[r2SCAN] CaIn2S4 [I-4]: V/N = 27 A^3/atom [measured: CaIn2S4 (Fd-3m): volume = 22.33 Å³/atom (diffraction)]
[r2SCAN] Au3SbS3 [R3c]: V/N = 23 A^3/atom